Calculated properties

Fe₂NiGe₂ (Pmma, #51) was studied in DFT (r2SCAN), where its total magnetic moment per atom equals 0.00 μB/atom.
Within DFT (PBEsol), LaYO3 (P-6m2) (+0.8% biaxial strain in the (0001) plane) is found to have an average electron effective mass of 0.52 m0.
Within HLE17, the AsTe₂ (101̄1) surface (P3̄m1, #164) (15.0 Å slab) is found to have an E_vac − EF of 5.66 eV.
VCr₂Rh₉ (P4/mmm, #123) was studied in r²SCAN+SOC, where its magnetic anisotropy constant K equals -0.17 MJ/m³ and its MCA energy equals -0.056 meV per magnetic atom.
Within DFT (r2SCAN), Ce3Ir2B2N3 (I4/mmm) is found to have a total magnetic moment per atom of 0.25 μB/atom.
TbCoSi (Pnma, #62) was studied in DFT (r2SCAN), where its non-4f contribution to the total magnetic moment equals 0.00 μB per formula unit.
Mn2RhPd9 (P4/mmm) was studied in DFT (r2SCAN), where its manganese 3d density of states at the Fermi energy per eV per manganese atom equals 0.12, its rhodium 4d density of states at the Fermi energy per eV per rhodium atom equals 1.42 and its palladium 4d density of states at the Fermi energy per eV per palladium atom equals 0.77.
An O interstitial in SrCa₄O₅ (C2/m, #12) (at the chemical potential limit most favorable to the defect) was studied in r²SCAN with HSE06 band edges, where its formation energy in the +1 charge state with the Fermi level at the valence band maximum equals 1.60 eV, its formation energy in the 0 charge state with the Fermi level at the valence band maximum equals 1.99 eV, its formation energy in the -1 charge state with the Fermi level at the valence band maximum equals 5.33 eV and its formation energy in the -2 charge state with the Fermi level at the valence band maximum equals 8.39 eV.
gallium antimonate (Cmmm, #65) (at 600 kelvin) was studied in DFT (r2SCAN), where its lattice thermal conductivity along the a axis equals 16 W m-1 K-1, its κL along b equals 8.4 W m-1 K-1 and its κL,c equals 19 W m-1 K-1.
wurtzite-stannite Cu2ZnGeS4 (Pmn21) (+0.8% uniaxial strain along [010]) was studied in DFT (r2SCAN), where its unit-cell parameter a equals 7.392 Å, its unit cell dimension b equals 6.531 Å, its c-axis lattice parameter equals 6.161 Å, its ρ_calc equals 4.393 g/cm3, its mean nearest-neighbor separation equals 2.266 Å and its shortest bond length from Cu to its first coordination sphere equals 2.277 Å. Experimentally, Cu2ZnGeS4 (Pmn21) has a = 7.509, b = 6.479, c = 6.192 Å (powder, on the paper's own axes). Experimentally, unstrained Cu2ZnGeS4 (orthorhombic, Pmn21) has a density of 4.34 g/cm³.
Pt₅AgGe (P4/mmm, #123) was studied in DFT (r2SCAN), where its D(EF) with spin-orbit interaction equals 0.63 per eV per atom.
Cl-site S in ErMoO₄Cl (C2/m, #12) (at the chemical potential limit most favorable to the defect) was studied in r²SCAN with HSE06 band edges, where its formation energy in the +3 charge state with the Fermi level at the valence band maximum equals -1.46 eV, its formation energy in the 0 charge state with the Fermi level at the valence band maximum equals 2.05 eV and its formation energy in the -1 charge state with the Fermi level at the valence band maximum equals 4.54 eV.
Within DFT (r2SCAN), Ca₂In₄Sn₃ (C2/m, #12) is found to have an imaginary part of the interband dielectric function at 3 eV of 9.4 and an imaginary part of the interband dielectric function at 5 eV of 3.8.
CsCrUO₆(OH)·H₂O (P2₁/c, #14) was studied in DFT (r2SCAN), where its electron effective mass along the b axis equals 4.1 m0 and its electron effective mass along [001] equals 11 m0.
SrRuF₆ (P1̄, #2) was studied in DFT (r2SCAN), where its elastic stiffness constant C45 equals 5.1 GPa, its elastic stiffness constant C46 equals 7.6 GPa and its elastic stiffness constant C56 equals 6.2 GPa.
CaReB₄ (Pbam, #55) was studied in Meep, on r²SCAN with the gap of HSE06, where its image contrast of the mask's dense lines equals 96.8 % and its mask ΔBF between two pitches equals 5.1 nm.
Within HSE06@PBE, double perovskite BYNO (+0.5% [111] uniaxial strain) is found to have a calculated energy band gap of 4.89 eV. In experiments on unstrained Ba2YNbO6 (Fm-3m), the band gap is 3.8 eV (powder, diffuse reflectance).
Within DFT (r2SCAN), Li₆Ge₂O₇ (P2₁/c, #14) is found to have a shear modulus G of 44.2 GPa, a Young's modulus E of 112 GPa, a Poisson's ratio of 0.27, a ρ_calc of 3.31 g/cm3, a hydrostatic bulk modulus of 81.5 GPa and a universal elastic anisotropy (AU) of 0.34.
Fe₃Co₃Si₂ (R3m, #160) was studied in DFT (r2SCAN), where its √⟨u²⟩ per Cartesian component for Fe at 0 K equals 0.036 Å, its √⟨u²⟩ per Cartesian component for Co at 0 K equals 0.037 Å and its √⟨u²⟩ per Cartesian component for Si at 0 K equals 0.045 Å.
ScAlTe₃ (P2₁/m, #11) was studied in DFT (PBEsol), where its formation energy per atom equals -0.74 eV/atom.
Y₃CuTe₂ (C2/m, #12) was studied in r²SCAN+rVV10, where its unscreened Drude plasma frequency ħω_p equals 2.31 eV, its minimum unscreened plasma energy over polarizations equals 1.79 eV, its first (lowest) plasmon energy equals 14.63 eV, its solar absorptance αs (opaque) equals 56 %, its fraction of daylight transmitted by a 10-nm-thick film equals 57 % and its spectral width of the indefinite-permittivity range equals 0.00 eV.
Within DFT (r2SCAN), the CuSnSbS₄ (011) surface (Imma, #74) (outermost layer Cu, subsurface 4 S) is found to have an E_vac − EF of 5.72 eV.
Within r²SCAN+rVV10, CdS₆I₂ (C2/m, #12) is found to have an electric field gradient (EFG) Vzz at cadmium nuclei of 3.75 ×10²¹ V/m², an asymmetry parameter of the electric field gradient at Cd of 0.22, an electric field gradient (EFG) Vzz at iodine nuclei of -23.6 ×10²¹ V/m², an asymmetry parameter of the electric field gradient at I of 0.38, an unsigned quadrupole coupling constant (QCC) of I of 392 MHz and a highest NQR transition frequency for I of 114 MHz.
thallium tetrachloroaurate (C2/c, #15) was studied in r²SCAN+rVV10, where its me* at 3° from a equals 1.7 m0, its electron effective mass along the b axis equals 6.5 m0 and its electron effective mass along a direction 3° from the reciprocal axis c* equals 30 m0.
RuMo4Ni (P3m1) was studied in DFT (r2SCAN), where its unit-cell parameter a equals 2.724 Å, its c-axis lattice parameter equals 13.71 Å, its ρ_calc equals 10.25 g/cm3, its mean nearest-neighbor separation equals 2.683 Å, its shortest bond length from Mo to its first coordination sphere equals 2.637 Å and its maximum first-shell bond length around molybdenum equals 2.939 Å.
Bi-site Pb in YBi₃O₆ (R3̄, #148) was studied in the study of a defect (r²SCAN, against HSE06's band edges), where its dopant defect formation energy with EF at the centre of the gap equals -0.10 eV.
Within r²SCAN with HSE06 band edges, N on Se's site in Ca5SeS4 (C2/m) (in the growth that favours it most) is found to have a formation energy in the +1 charge state with the Fermi level at the valence band maximum of 1.39 eV, a formation energy in the 0 charge state with the Fermi level at the valence band maximum of 1.75 eV and a formation energy in the -1 charge state with the Fermi level at the valence band maximum of 2.97 eV.
LiPtGa₂ (Fm3̄m, #225) was studied in DFT (r2SCAN), where its shear modulus G equals 33.7 GPa, its Young's modulus E equals 92.5 GPa, its Poisson's ratio equals 0.37, its ρ_calc equals 9.98 g/cm3, its hydrostatic bulk modulus equals 121 GPa and its universal elastic anisotropy (AU) equals 5.7.
Within DFT (r2SCAN), Hf3FeRu2 (P4/mmm) is found to have a minimum Hf–Fe interatomic distance of 2.74 Å and a minimum Hf–Ru interatomic distance of 2.78 Å.
Within hybrid DFT (HSE06), δ′-dititanium nitride (I4₁/amd, #141) ((001) in-plane biaxial strain of +2%) (remark: without LO-TO splitting) is found to have a highest phonon wavenumber at q = 0 (without LO–TO splitting) of 662 cm^-1.
Within r²SCAN+SOC, holes in the valence band of Cu₂CdO₄ (I4₁/a, #88) (remark: The undoped crystal's own electrons and holes change the coefficient by 10 μV/K or more up to 10¹⁹ per cm³ at 600 K and up to 10²⁰ at 900 K, and the second set's often at heavier doping and lower temperature too. Those values, of which some even have their sign reversed, hang on the gap, and on giving electrons and holes the same relaxation time. r2SCAN usually makes a gap too narrow. HSE06 gives these bands a gap of 1.76 eV) is found to have a Seebeck coefficient α for a doping density of 1e+18/cm³ at 300 K of 654 uV/K, a Seebeck coefficient α for a doping density of 1e+19/cm³ at 300 K of 457 uV/K, a Seebeck coefficient α for a doping density of 1e+20/cm³ at 300 K of 263 uV/K and a Seebeck coefficient α for a doping density of 1e+21/cm³ at 300 K of 104 uV/K.
Within DFT (r2SCAN), RbAmO₂(CO₃) (P6₃/mmc, #194) is found to have an average electron effective mass of 19.00 m0.